First-principles data

| Compound | Symmetry | System | Method | Remark | Result | experiment |
|---|---|---|---|---|---|---|
| IrCo6Pt | P-6m2 | neutral Pt-on-Co antisite (site 1 of 2), 24-atom cell | HSEsol | - | DOS within ~0.4 eV of EF 0.308 states/eV per atom; spin polarization near the Fermi level -36.87 %; largest local magnetic moment (spin contribution) 2.251 μB | - |
| rhombohedral Ti₃Mo₄ | R-3m | - | SCAN | doubtful: it includes the strain energy of another functional's geometry | formation enthalpy -0.13 eV atom⁻¹ | - |
| tetragonal SrCuGaN | P4/nmm | - | PET-MAD-S 1.6 (machine-learned potential) | - | Hill shear modulus 33.79 GPa; polycrystalline Young's modulus (Hill) 89.08 GPa; c11 121.1 GPa; c12 49.44 GPa; c13 66.02 GPa; c33 135.1 GPa | - |
| CuMn2V3(PO4)6 | P1 | - | r2SCAN+U shifted to the HSE06 gap | - | calculated absorption onset relative to the band gap 0.01 eV; direct absorption onset at α = 10 μm⁻¹ 2.74 eV; 589 nm absorption coefficient due to k-conserving transitions 0.00 per μm; ideal PCE at 0.5 μm absorber thickness (direct transitions only) 9.5 % | - |
| As₃₈Se₃₇Si₁₄Te₁₁ glass | - | - | a learned potential | - | ρ_mass 3.991 g cm⁻³; number density n 31.758 atoms/nm³; average coordination number 2.678 | - |
| orthorhombic Na₂FeC₅N₆H₄O₃ | Pnnm | - | PBEsol | - | mean atomic volume 13.5 Å^3/atom | volume = 13.42 Å³/atom (11 K, diffraction) |
| hexagonal La₃RhAl₃Si₂ | P-62m | - | r²SCAN | - | real dielectric function ε1(633 nm) 9.3; absorptive part ε2 of the complex permittivity for 633 nm light 26 | - |
| triclinic C₇H₇NO₃ | P-1 | - | r2SCAN+rVV10 | - | energy separation between the two highest valence bands 0.17 eV | - |
| triclinic Sr₂WN₃ | P-1 | mobile electrons | r2SCAN with spin–orbit coupling | The undoped crystal's own electrons and holes change the coefficient by 10 μV/K or more up to 10¹⁸ per cm³ at 900 K, and the second set's often at heavier doping and lower temperature too. Those values hang on the gap, and on giving electrons and holes the same relaxation time. r2SCAN usually makes a gap too narrow. HSE06 gives these bands a gap of 1.71 eV | Seebeck coefficient α for a doping density of 1e+18/cm³ at 900 K -634 μV/K; Seebeck coefficient α for a doping density of 1e+19/cm³ at 900 K -467 μV/K; Seebeck coefficient α for a doping density of 1e+20/cm³ at 900 K -272 μV/K; Seebeck coefficient α for a doping density of 1e+21/cm³ at 900 K -103 μV/K | - |
| rhombohedral PtTi₃S₈ | R-3m | - | r2SCAN+rVV10 shifted to the HSE06 gap | - | calculated absorption onset relative to the band gap 0.00 eV; direct absorption onset at α = 10 μm⁻¹ 1.33 eV; 589 nm absorption coefficient due to k-conserving transitions 19 per μm; ideal PCE at 0.5 μm absorber thickness (direct transitions only) 25.6 % | - |
| AgPS3 | C2/m | - | r²SCAN | - | Fröhlich polaron constant α of conduction electrons 1.64; polaron binding energy for electrons 45 meV; m*_pol (electron) 2.0 m0; mean polar LO phonon energy 27 meV | - |
| cubic YAg(110)/orthorhombic BaPdS₂(110) Schottky contact | - | - | r2SCAN+rVV10 with HSE06 band edges | this method failed a lab check: a barrier's change between two metals on one substrate | φBn -0.09 eV; φBp 1.30 eV | - |